Computed values

Within r²SCAN with spin–orbit coupling, cadmium selenide in R3m (remark: The undoped crystal's own electrons and holes change the coefficient by 10 μV/K or more up to 10¹⁸ per cm³ at 900 K, and the second set's often at heavier doping and lower temperature too. Those values hang on the gap, and on giving electrons and holes the same relaxation time. r2SCAN usually makes a gap too narrow. HSE06 gives these bands a gap of 1.44 eV) is found to have a undoped Seebeck coefficient (600 K) of -673 μV/K and a undoped Seebeck coefficient (900 K) of -450 μV/K.
S on Si's site in GeSiS3 in P21/c was studied in HSE (remark: further charges may be stable), where its transition level above valence band (-2/-3) equals 2.64 eV and its transition level below conduction band (-2/-3) equals 0.26 eV.
A Eu_Si center in melt-quenched amorphous N57.14Si42.86 was studied in HSE (remark: this method failed its lab check in oxides; a learned potential made the glass), where its standard deviation over sites of the transition level above valence band (0/-1) equals 0.36 eV and its standard deviation over sites of the transition level above valence band (-1/-2) equals 0.66 eV.
Within r²SCAN+rVV10, melt-quenched amorphous (Al2O3)0.397(Ta2O5)0.328(HfO2)0.276 (remark: a learned potential made the glass; this method failed its lab check; its conductivities tend to be low) is found to have a Allen-Feldman thermal conductivity at 300 K of 0.805 W/(m K) and a thermal diffusivity at 300 K of 0.339 mm²/s.
Within r²SCAN, GdPaRu2 in P4/mmm is found to have an electrons per atom (filled shells, Gd 5d) of 2.0, a band centre from the Fermi level (filled shells, Gd 5d) of -2.22 eV, an electrons per atom (filled shells, Gd 4f) of 7.0, a band centre from the Fermi level (filled shells, Gd 4f) of -5.26 eV, an electrons per atom (filled shells, Pa 6d) of 3.0 and a band centre from the Fermi level (filled shells, Pa 6d) of -3.29 eV.
Within HSE06 with spin–orbit coupling, electrons as charge carriers in sodium iodate in Pnma is found to have a Seebeck coefficient at 900 K (doping 1e+18 per cm³) of -742 μV/K, a Seebeck coefficient at 900 K (doping 1e+19 per cm³) of -544 μV/K, a Seebeck coefficient at 900 K (doping 1e+20 per cm³) of -347 μV/K and a Seebeck coefficient at 900 K (doping 1e+21 per cm³) of -159 μV/K.
Within r²SCAN with HSE06 band edges, In on Pr's site in PrInO3 in Pnma (in the growth that favours it most) (remark: further charges may be stable) is found to have a formation energy with Fermi level at valence band top (charge -1) of 4.63 eV and a formation energy with Fermi level at valence band top (charge -2) of 8.17 eV.
Within r²SCAN, Cu3 Ge5 K2 O14 in P-1 is found to have an electron mass (at 23° from [1−10]) of 4.4 m_e, an electron mass (at 16° from [110]) of 13 m_e and an electron mass (at 6° from the normal to the ab plane) of 38 m_e.
Within HSE, Rb2 Re3 S6 in C2/c is found to have a theoretical band gap of 2.22 eV.
A H_i center in Ge1 Te4 Y4 in C2/m (in the growth limit that most favours this defect) was studied in r²SCAN+rVV10 with HSE06 band edges, where its formation energy with Fermi level at valence band top (charge +1) equals 0.82 eV, its formation energy with Fermi level at valence band top (charge 0) equals 0.99 eV and its formation energy with Fermi level at valence band top (charge -1) equals 1.27 eV.
As2 S6 V1 Zn1 in C2 was studied in r²SCANh, where its band gap by r2SCANh equals 1.61 eV and its excess of the least direct gap over the band gap by r2SCANh equals 0.13 eV.
Within r²SCAN, a random alloy of CaSn0.25Rh0.75O3 in Pnma is found to have a volume of 11.6 Å³ per atom.
Within r²SCAN, Y3AsSe2 in Immm is found to have a volume of 24.2 Å³ per atom.
In1 Mn2 Pd5 in Pbam was studied in r²SCAN, where its net magnetic moment equals 1.17 μB per atom.
MnP-type nickel monosilicide in Pnma (-1% biaxial strain parallel to (100)) was studied in HSE (remark: without LO-TO splitting), where its highest zone-center phonon frequency equals 430 cm⁻¹. In the lab, NiSi (Pnma) shows a highest zone-centre phonon of 398 cm⁻¹ (film, Raman scattering at room temperature).
Within PBEsol+DMFT, Ge2 P1 Ti3 Zr3 in P-62m is found to have a largest lasting moment of a d shell in the paramagnet of 0.093 μB, a largest instantaneous moment of a d shell of 1.630 μB and a mass enhancement of the quasiparticles of 1.096.